Computed values

Fe<sub>2</sub>Ni<sub>8</sub>Pd (C2/m) was studied in DFT (r2SCAN), where its modulus of rigidity equals 88.7 GPa, its elastic modulus (E) equals 233 GPa, its Poisson's ratio equals 0.31, its density ρ equals 9.25 g/cc, its inverse volume compressibility equals 205 GPa and its universal anisotropic index equals 0.99.

Within DFT (r2SCAN), gallium-I (spin-paired calculation) is found to have a volume of 19.2 Å^3/atom. When Ga (Cmce) is measured, the volume is 19.47 Å³/atom (diffraction).

Within DFT (r2SCAN), Ba<sub>3</sub>MoO<sub>9</sub>Sc<sub>2</sub> (P-3m1) is found to have a barium 5p occupation number per atom of 5.9, a normalized first moment of the occupied Ba 5p projected density of states about the VBM of -10.57 eV, a scandium 3d occupation number per atom of 1.3, a normalized first moment of the occupied Sc 3d projected density of states about the VBM of -2.16 eV, a molybdenum 4d occupation number per atom of 3.4 and a normalized first moment of the occupied Mo 4d projected density of states about the VBM of -4.35 eV.

P41212 SiO2(001) on Fm-3m CaO(100) was studied in r2SCAN+rVV10, where its work of separation W<sub>sep</sub> equals 2.45 J/m^2, its closest atomic contact across the interface equals 1.72 Å and its interface dipole potential equals 5.30 eV.

Co<sub>3</sub>O<sub>5</sub>Te (P1) was studied in r2SCAN+U+rVV10, where its E<sub>f</sub> equals -1.16 eV per atom.

Within hybrid DFT (HSE06), CsCrMoF6 (C2/c) is found to have a calculated smallest valence-to-conduction band separation at the same k-point of 3.92 eV.

Within r2SCAN+D3(BJ)-ATM, Zn₆SSeTe₄ (P3m1, no. 156) is found to have a volume of 25.7 Å^3/atom.

The (105) surface plane of CuF<sub>2</sub>O<sub>2</sub>Rb<sub>3</sub> (Immm) was studied in r2SCAN+rVV10, where its surface energy σ equals 0.40 J/m^2.

Within hybrid DFT (HSE06), F<sub>6</sub>LiPdSr (C2) is found to have a size of the largest magnetic moment inside any palladium atomic sphere of 0.62 μB.

Within DFT (r2SCAN), GaO<sub>6</sub>Sm<sub>3</sub> (Cmc2<sub>1</sub>) is found to have a NLO coefficient d<sub>powder</sub> of 1.30 pm/V, a d<sub>max</sub> for E(2ω) ∥ E(ω) of 2.20 pm/V and a Miller's delta of 0.050 pm/V.

rhodium (Rh) (P6<sub>3</sub>/mmc) was studied in DFT (r2SCAN), where its volume equals 13.7 Å^3/atom. In experiments on Rh (Fm-3m), the volume is 13.75 Å³/atom (diffraction).

Within hybrid DFT (HSE06), Pd<sub>2</sub>PtSe<sub>4</sub> (Imma) is found to have a calculated band gap with SOC of 0.00 eV.

An As-for-Se substitution (AsSe) (site 1 of 3) in ordered GaSe<sub>0.375</sub>S<sub>0.625</sub> (P1) (on 1 of 6 sublattice sites) was studied in r2SCAN+D3(BJ), where its lattice parameter a equals 3.649 Å, its b-axis lattice constant equals 6.324 Å, its lattice constant c equals 16.01 Å, its average of the 3 shortest interatomic distances from the doping site equals 2.406 Å and its per-atom volume change ΔV/V<sub>0</sub> equals -0.961 %.

Within r2SCAN+U+rVV10, tungsten(III) chloride (WCl<sub>3</sub>) (P1) is found to have a centroid of the W-projected phonon DOS of 134 cm^-1 and a centroid of the Cl-projected phonon DOS of 218 cm^-1.

Be<sub>2</sub>Cd<sub>4</sub>STe<sub>5</sub> (P3m1) was studied in DFT-PBEsol (remark: without LO-TO splitting), where its highest-frequency Γ mode without LO–TO splitting equals 504 cm^-1.

Within r2SCAN+rVV10, the tetragonal V<sub>3</sub>B<sub>2</sub>(110)/A15 W(110) interface is found to have a work of separation W<sub>sep</sub> of 5.75 J/m^2, a closest atomic contact across the interface of 2.19 Å and an interfacial contact potential of 0.572 eV.

Within r2SCAN+rVV10, CsCl-type lead selenide is found to have a R at λ = 450 nm of 52 %, a R at λ = 550 nm of 50 %, a R at λ = 633 nm of 44 % and a R at λ = 650 nm of 44 %.

Ba<sub>2</sub>N<sub>3</sub>Nb (C2/c) was studied in r2SCAN + SOC, where its hole-band spin splitting equals 0.00 meV, its valence-band spin-splitting coefficient α equals 0.00 eV Å, its spin-orbit-induced spin splitting in the conduction band equals 0.00 meV and its conduction-band spin-splitting coefficient α equals 0.00 eV Å.

B11 ZrAg (P4/nmm) was studied in DFT (r2SCAN), where its ε<sub>2</sub>^inter(0.5 eV) equals 5.5, its ε<sub>2</sub>^inter(0.75 eV) equals 8.6, its ε<sub>2</sub>^inter(1 eV) equals 21, its ε<sub>2</sub>^inter(1.25 eV) equals 25, its ε<sub>2</sub>^inter(1.5 eV) equals 28 and its ε<sub>2</sub>^inter(2 eV) equals 26.

Within DFT (r2SCAN), AlBaO<sub>6</sub>Ru (P312) is found to have a basal-plane hole effective mass of 3.5 m_0 and a hole effective mass along the c axis of 5.1 m_0.

Within DFT (r2SCAN), GeTe<sub>4</sub>Zr (Cmc2<sub>1</sub>) is found to have a r2SCAN band gap without spin-orbit coupling of 0.48 eV. Experimentally, it has an optical gap of 0.5 eV (roughly, an indirect gap, at room temperature, from a Tauc plot, on bulk flakes).

CdCoCu<sub>4</sub>O<sub>6</sub> (Pmm2) was studied in SevenNet-l3i5 (machine-learned potential) (remark: not the ground state), where its volume equals 11.3 Å^3/atom.

Within DFT (r2SCAN), 14.3Al<sub>2</sub>O<sub>3</sub>·18.3PbO·8SiO<sub>2</sub>·59.4TeO<sub>2</sub> glass (remark: a learned potential made the glass) is found to have a static dielectric constant of 15.502.

The (104) surface plane of CdCuHgTe<sub>3</sub> (C2/m) was studied in r2SCAN+rVV10, where its WF equals 5.13 eV.